DFT results

Formula; Symmetry; System; Functional; Result; experiment
Hf2InC MAX phase; -; -; r²SCAN+rVV10; enthalpy of formation -0.84 eV per atom; -
monoclinic intermetallic Pt8Zn2Ga; C2/m, monoclinic; -; DFT (r2SCAN); calculated band gap in the presence of spin-orbit coupling 0.00 eV; -
monoclinic neptunium tantalum oxide (NpTaO4); P2/c, monoclinic; -; r²SCAN+U; "mean atoms-in-molecules (AIM) basin volume for Np 17.7 Å3; mean atoms-in-molecules (AIM) basin volume for Ta 9.6 Å3; mean atoms-in-molecules (AIM) basin volume for O 13.3 Å3"; -
PbY2Mn3Te14; P4mm; wavelength: 633, thickness: 10; r²SCAN+rVV10; "lowest of the three principal plasma energies 0.07 eV; median-to-maximum ratio of the plasma frequencies along the three principal axes 1; spectral width of the transparent region above the lowest plasmon frequency 0.00 eV; reflectance (633 nm) 56 %; plasmonic quality factor −ε1/ε2 at 633 nm 0.03; lightness index L* 65"; -
skippenite (Bi2Se2Te); R-3m; -; HSE06+D3(BJ); calculated band gap 1.06 eV; Bi2Se2Te (alloy, R-3m): band gap 0.25 eV (ARPES at 10-80 K)
orthorhombic Li2TaN2F; Pmmn, orthorhombic; -; DFT (r2SCAN); energy separation between the two highest valence bands 0.48 eV; -
Na6CoSe4; P63mc; at 300 K; DFT (r2SCAN); "median mean free path of heat-carrying phonons 17 nm; median vg (heat carriers) 1.9 km/s; median lifetime of heat-carrying phonons 7.7 ps"; -
YSc2S2; R-3m; -; DFT (r2SCAN); "Drude plasma frequency 2.60 eV; Fermi velocity vF (rms) 2.56 ×10⁵ m/s; ρ·λ 22.9 ×10⁻¹⁶ Ω m²; lowest plasma frequency ωp 2.52 eV; maximum plasma frequency 2.74 eV; resistivity–mean free path product along the best axis 21.9 ×10⁻¹⁶ Ω m²"; -
monoclinic YIn2Te2S2; Cm, monoclinic; -; hybrid DFT (HSE06); mean atomic volume 28.8 Å³ per atom; -
hexagonal magnesium rhodium aluminum germanide (Mg3RhAl3Ge2); P-62m, hexagonal; -; DFT (r2SCAN); "number of electrons in occupied 4p states per Ge atom 3.7; barycentre of the filled part of the Ge 4p band referenced to the Fermi energy -2.89 eV"; -
monoclinic bismuth niobium oxide (BiNb3O9); P21/m, monoclinic; -; r²SCANh; calculated band gap 3.34 eV; -
tetragonal intermetallic Ni5Pt4Cu4; I4/m, tetragonal; -; DFT (r2SCAN); volumetric mass density 13.6 g/cm3; -